First-principles data

Formula	Symmetry	Case	Functional	Remark	Result	observed
Ba$_{3}$Mo$_{2}$As$_{4}$	No. 8	-	r2SCAN	-	formation energy per atom -0.88 eV atom⁻¹	-
KTaO3	Cmmm	-	PBEsol	-	lowest optical-branch frequency at the BZ center (negative for an imaginary mode) 47.72 1/cm	-
Mo$_{6}$IrAl	No. 200	-	PBEsol	-	bulk modulus 272 GPa	-
Ba$_{2}$SrO$_{3}$	No. 71	at 300 K	r2SCAN	-	κ$_{lat}$ 2.7 W/mK; lattice thermal conductivity without isotope scattering 2.7 W/mK; phonon thermal conductivity κ$_{ph}$ in grains of size 100 nm 2.0 W/mK; thermal diffusivity of the lattice 1.4 mm²/s; isochoric heat capacity per unit volume 1.93 MJ/(m³ K); specific-heat-weighted anharmonic phonon linewidth in percent of frequency 7.7	-
BaSr$_{2}$CaO$_{4}$	No. 65	-0.8% biaxial strain in the (001) plane	HSE06	-	computed min. direct gap 4.280 eV	-
zinc aluminum selenide (ZnAl$_{2}$Se$_{4}$)	No. 111	-	r2SCAN	-	ratio of bulk modulus to shear modulus 1.71; longitudinal sound velocity 4.55 km s⁻¹; v$_{t}$ 2.61 km s⁻¹; mean acoustic wave velocity 2.90 km s⁻¹; θ$_{D}$ 299 K; κ$_{min}$ 0.65 W/mK	-
pyrite-type palladium diarsenide	-	conduction electrons	HSE06+SOC	-	S (600 K, doping 1e+18 cm⁻³) 25 uV/K; S (600 K, doping 1e+19 cm⁻³) 24 uV/K; S (600 K, doping 1e+20 cm⁻³) 17 uV/K; S (600 K, doping 1e+21 cm⁻³) -44 uV/K	-
TiSeS	No. 186	no spin	r2SCAN+rVV10	-	theoretical density 4.30 g cm⁻³; cohesive energy E$_{c}$ 4.92 eV atom⁻¹	-
Ba$_{2}$Mg(BO$_{3}$)$_{2}$	No. 166	conduction electrons	r2SCAN+SOC	-	S (900 K, doping 1e+18 cm⁻³) -734 uV/K; S (900 K, doping 1e+19 cm⁻³) -536 uV/K; S (900 K, doping 1e+20 cm⁻³) -339 uV/K; S (900 K, doping 1e+21 cm⁻³) -160 uV/K	-
Ni3Ge	I4/mmm	(101) surface, ending in half a plane of Ge over Ni	r2SCAN	-	change in distance of the outermost Ge atoms from the slab midplane on relaxation -0.22 angstrom	-
SrAl$_{2}$H$_{2}$(10$\bar{1}$1)	No. 164	top layer Al, then Sr	r2SCAN	-	vacuum work function 3.45 eV	-
Ba$_{3}$Nb$_{6}$Si$_{4}$O$_{26}$	No. 189	-	r2SCAN	has imaginary modes	largest imaginary phonon frequency -160 1/cm; highest phonon frequency ω$_{max}$ 1225 1/cm; zone-center wavenumber ν$_{LO}$ of the highest longitudinal mode 1224 1/cm	-
ZrMoN$_{2}$	No. 62	-	HSE06	-	formation energy per atom -1.19 eV atom⁻¹	-
Cu4CrSe5	P2/m	-	r2SCAN+rVV10	the magnetic order is undecided	total magnetic moment per atom 0.29 μ_B/atom	-
CsEr$_{6}$CI$_{12}$	No. 148	-	r2SCAN+rVV10	-	cesium electric field gradient (V$_{zz}$) -1.11 ×10²¹ V/m²; η of the EFG at Cs 0.00; magnitude of C$_{Q}$(Cs) 0.092 MHz; highest NQR transition frequency for Cs 0.020 MHz; carbon electric field gradient (V$_{zz}$) 0.106 ×10²¹ V/m²; η of the EFG at C 0.00	-
CaCrF$_{5}$	No. 15	-	HSE06	-	size of the largest magnetic moment inside any chromium atomic sphere 2.40 Bohr magnetons	-
Ta2MnSi3	P63/mmc	-	r2SCAN+SOC	-	m$_{orb}$(Mn) for M ∥ c 0.079 Bohr magnetons	-
quaternary Heusler MnFeNiGa	-	-	r2SCAN	-	formation energy per atom -0.17 eV atom⁻¹	-
single-layer WS$_{2}$ supported on TiSe$_{2}$	-	-	r2SCAN+rVV10	-	ideal work of separation (unrelaxed) 0.278 J m-2; interlayer distance 3.40 angstrom; WF of the contact 5.52 eV; vacuum level shift on adding the 2D layer -0.103 eV	-
amorphous Zr$_{16.67}$Si$_{16.67}$O$_{66.67}$	-	C$_\text{O}$, mean over sites	HSE06	this method failed its lab check; a learned potential made the glass	E(2+/+) - E$_{VBM}$ 3.07 eV; E$_{CBM}$ - E(2+/+) 2.50 eV; E(+/0) - E$_{VBM}$ 3.32 eV; E$_{CBM}$ - E(+/0) 2.25 eV; E(0/-) - E$_{VBM}$ 3.80 eV; E$_{CBM}$ - E(0/-) 1.77 eV	-
Cu$_{2}$ZnGeTe$_{4}$	No. 121	-	r2SCAN+rVV10	-	average linear thermal expansivity at T = 300 K 9.6 10⁻⁶/K; average linear thermal expansion coefficient between 300 and 1000 K 10.1 10⁻⁶/K; direction-averaged linear thermal expansivity at 300 K from a full quasi-harmonic calculation 10.1 10⁻⁶/K; electronic contribution to the thermal expansion coefficient 0.1 10⁻⁶/K; average Gruneisen parameter at 300 K 1.08; thermal pressure coefficient at 300 K 1.6 MPa/K	-
Ti$_{5}$Co	No. 194	-	SevenNet-l3i5 (machine-learned potential)	-	cell volume per atom 16.4 Å3/atom	-
rocksalt calcium oxide	No. 225	-	PBEsol	-	cell volume per atom 13.6 Å3/atom	volume 13.91 Å³/atom (diffraction)
AlMoO$_{3}$(PO$_{4}$)	No. 14	-	r2SCAN+rVV10	-	formation energy per atom -2.54 eV atom⁻¹	-